First-principles data

Q: What does DFT (r2SCAN) give for VCuAgO4 (Pnma, #62)?
A: The u_rms(Ag) along a at 298 K is 0.132 angstrom, the root mean square displacement (RMSD) of Ag along the crystallographic b axis at 298 K is 0.112 angstrom, the rms displacement of Ag along c at 298 K is 0.099 angstrom, the u_rms(Cu) along a at 298 K is 0.096 angstrom, the root mean square displacement (RMSD) of Cu along the crystallographic b axis at 298 K is 0.103 angstrom and the rms displacement of Cu along c at 298 K is 0.105 angstrom.

Task: estimate the DFT (r2SCAN) result for Pd6MoTi (Pmm2, #25).
Answer: enthalpy of formation -0.34 eV/atom

Task: estimate the DFT (r2SCAN) result for AgBa4Sb3O12 (Im-3m, #229) (at a temperature of 300 K).
Answer: cubic-to-harmonic force ratio in percent at classical thermal displacements 18, four-phonon percentage of the total scattering rate of heat-carrying phonons 22 and 100 × κ_C/(κ_P + κ_C) 36

Q: What does hybrid DFT (HSE06) give for interstitial Mg in amorphous Al2O3 (mean over sites) (remark: this method failed its lab check; a learned potential made the glass)?
A: The (+1/+2) charge transition level above the VBM is 4.88 eV, the (+1/+2) charge transition level below the CBM is 0.58 eV, the (0/+1) charge transition level above the VBM is 4.07 eV, the (0/+1) charge transition level below the CBM is 1.39 eV, the (0/+2) charge transition level above the VBM is 4.48 eV and the (0/+2) charge transition level below the CBM is 0.99 eV.

Task: estimate the r2SCAN+rVV10 result for ordered ZrSe1.5S0.5 (Pmn2_1, #31).
Answer: Pugh's ratio B/G 1.66, compressional wave velocity 3.51 km s⁻¹, transverse speed of sound 2.03 km s⁻¹, mean acoustic wave velocity 2.25 km s⁻¹, T_D 228 K and amorphous limit of the lattice thermal conductivity 0.49 W/(m K)

Task: estimate the r2SCAN+rVV10 result for Fm-3m Cu(111) on P63mc Ru7B3(0001).
Answer: work per unit area to separate the interface into two free surfaces 3.86 J/m^2, shortest interatomic distance across the interface 2.46 angstrom and contact potential difference Φ(Cu) − Φ(Ru7B3) 0.30 eV

Task: estimate the DFT (r2SCAN) result for Al12Mg16Y (R3m, #160).
Answer: Y-4d N(E_F) per eV per Y atom 0.68 and Al-3p N(E_F) per eV per Al atom 0.25

Q: What does r2SCAN+rVV10, against HSE06's band edges give for the N interstitial (N_i) in Zn2CdMgSe4 (I-42m, #121)?
A: The donor transition level below the conduction band minimum is 1.85 eV, the acceptor charge transition level referenced to the VBM is 1.65 eV and the deepest defect level measured from the nearest band edge is 0.78 eV.

Q: What does HSEsol give for RuPrNaH6 (P4/nmm, #129)?
A: The net magnetic moment μ is 0.22 Bohr magnetons per atom.

Q: What does DFT (r2SCAN) give for Sc6GeP2Se3 (C2/m, #12)?
A: The P 3p orbital occupancy per atom is 4.1, the occupied P 3p band centre relative to E_F is -3.51 eV, the Se 4p orbital occupancy per atom is 4.8 and the occupied Se 4p band centre relative to E_F is -4.63 eV.

Q: What does DFT (r2SCAN) give for Sr3NiAu (C2/m)?
A: The DOS(E_F) is 0.78 per eV per atom.

Q: What does r2SCAN+rVV10 give for F-43m GaP(110) on P-4m2 AlGaAs2(112) [zincblende (110)], fit 2 (remark: not checked against measurements)?
A: The valence band discontinuity ΔE_v (positive if higher in GaP) is -0.27 eV and the conduction band discontinuity ΔE_c (positive if higher in GaP) is 0.13 eV.

Task: estimate the r2SCAN+U result for TiCrYO5 (Pbam, #55) (at a temperature of 300 K).
Answer: lattice thermal conductivity κ_L in the a direction 3.7 W/(m K), κ_lat (b axis) 6.5 W/(m K) and phonon thermal conductivity parallel to c 5.5 W/(m K)

Q: What does DFT (r2SCAN) give for AuLa3Ge2 (Pnma, #62)?
A: The La-5d N(E_F) per eV per La atom is 0.66, the La-4f N(E_F) per eV per La atom is 0.068, the Au-5d N(E_F) per eV per Au atom is 0.064, the Ge-4s N(E_F) per eV per Ge atom is 0.009 and the Ge-4p N(E_F) per eV per Ge atom is 0.16.

Task: estimate the GW (G0W0@HSE06) result for Al2Ga2B2Sb5P (C2, #5).
Answer: theoretical bandgap 0.62 eV

Task: estimate the DFT (r2SCAN) result for AgPtSc (Cmcm, #63) (remark: metallic, and in good metals electrons carry most of the heat).
Answer: Pugh's ratio B/G 3.30, compressional wave velocity 3.95 km s⁻¹, transverse speed of sound 1.84 km s⁻¹, mean acoustic wave velocity 2.07 km s⁻¹, T_D 237 K and amorphous limit of the lattice thermal conductivity 0.63 W/(m K)

Task: estimate the r2SCAN+rVV10 result for P(010) [Cmce] on a Ca4As2O(001) [I4/mmm] substrate.
Answer: work per unit area to separate the interface into two free surfaces 0.712 J/m^2, shortest interatomic distance across the interface 2.99 angstrom and interfacial dipole energy 1.02 eV

Q: What does r2SCAN+rVV10 give for UCr2Cs2Se6 (C2/m, #12) (at a temperature of 600 K)?
A: The frequency ω at which the normalized cumulative κ_L of 100 nm grains reaches 50% is 35 1/cm and the frequency ω at which the normalized cumulative κ_L of 100 nm grains reaches 90% is 113 1/cm.

Q: What does RPA@r2SCAN give for V4Pd (I4/mmm)?
A: The enthalpy of formation is -0.12 eV/atom.

Q: What does DFT (r2SCAN) give for TaRhGe (F-43m)?
A: The bulk modulus B is 200 GPa.

Experimentally, Ga2Au (Fm-3m) has a volume of 18.57 Å³/atom (diffraction).
Q: What does DFT (r2SCAN) give for fluorite-type Ga2Au?
A: The volume is 18.9 A^3/atom.

Q: What does DFT (r2SCAN) give for Au6MgY (C2/m, #12)?
A: The Fermi-level density of states g(E_F) in the presence of SOC is 0.35 per eV per atom.

Q: What does r2SCAN+U give for Cr3FeMn2O8 (R-3m, #166)?
A: The average electron effective mass is 27.00 m_0.

Task: estimate the DFT (r2SCAN) result for ZrSrGeO5 (C2/c, #15).
Answer: first moment of the normalized strontium partial phonon density of states 127 1/cm, first moment of the normalized zirconium partial phonon density of states 225 1/cm, first moment of the normalized germanium partial phonon density of states 300 1/cm and first moment of the normalized oxygen partial phonon density of states 434 1/cm